Computed values

formula, space group, theory, remark, result, experimental value
UVN2, Pnma, DFT (r2SCAN), the magnetic order is undecided, maximum local moment m_max 1.17 Bohr magnetons; saturation magnetisation μ_0M_s 0.28 T; abs(P(EF)) 48 %; energy gain of the FM state over the most stable alternative spin configuration 4 meV per magnetic atom, -
NaMn2FeO4, I-42m, r2SCAN+U, -, maximum local moment m_max 4.00 Bohr magnetons; saturation magnetisation μ_0M_s 0.55 T; energy gain of the FM state over the most stable alternative spin configuration -212 meV per magnetic atom, -
Y2FeRh3, P63/mmc, DFT (r2SCAN), -, maximum local moment m_max 3.21 Bohr magnetons; saturation magnetisation μ_0M_s 0.00 T; abs(P(EF)) 0.0 %; energy gain of the FM state over the most stable alternative spin configuration -36 meV per magnetic atom, -
KNiSnO4, C2/m, DFT (r2SCAN), -, maximum local moment m_max 1.61 Bohr magnetons; saturation magnetisation μ_0M_s 0.00 T; energy gain of the FM state over the most stable alternative spin configuration -6 meV per magnetic atom, -
Li17Sr6Si6, Fm-3m, DFT (r2SCAN), the magnetic order is undecided, maximum local moment m_max 0.08 Bohr magnetons; saturation magnetisation μ_0M_s 0.01 T; abs(P(EF)) 0.0 %, -
Mn2VF6, P42/mnm, DFT (r2SCAN), -, maximum local moment m_max 4.23 Bohr magnetons; saturation magnetisation μ_0M_s 0.00 T; energy gain of the FM state over the most stable alternative spin configuration -21.4 meV per magnetic atom, -
BeV2O2F2, I41md, r2SCAN+U, -, maximum local moment m_max 2.08 Bohr magnetons; saturation magnetisation μ_0M_s 0.00 T; energy gain of the FM state over the most stable alternative spin configuration -298.3 meV per magnetic atom, -
Cr3O5, C2/c, DFT (r2SCAN), -, maximum local moment m_max 2.22 Bohr magnetons; saturation magnetisation μ_0M_s 1.19 T; abs(P(EF)) 100 %; energy gain of the FM state over the most stable alternative spin configuration 5 meV per magnetic atom, -
rock-salt CeP, -, r2SCAN+rVV10, -, maximum local moment m_max 0.84 Bohr magnetons; saturation magnetisation μ_0M_s 0.20 T; abs(P(EF)) 86 %; energy gain of the FM state over the most stable alternative spin configuration 1 meV per magnetic atom, ordered moment 0.8 μB (for Ce)
FeNiAl2, Fm-3m, DFT (r2SCAN), -, maximum local moment m_max 1.50 Bohr magnetons; saturation magnetisation μ_0M_s 0.00 T; abs(P(EF)) 0.0 %; energy gain of the FM state over the most stable alternative spin configuration -107 meV per magnetic atom, -
Nb4Co7Ga4, I-42m, DFT (r2SCAN), the magnetic order is undecided, maximum local moment m_max 1.37 Bohr magnetons; saturation magnetisation μ_0M_s 0.34 T; abs(P(EF)) 29 %; energy gain of the FM state over the most stable alternative spin configuration 2 meV per magnetic atom, -
MgMnS2, Pnnm, r2SCAN+rVV10, -, maximum local moment m_max 4.30 Bohr magnetons; saturation magnetisation μ_0M_s 0.00 T; energy gain of the FM state over the most stable alternative spin configuration -100 meV per magnetic atom, -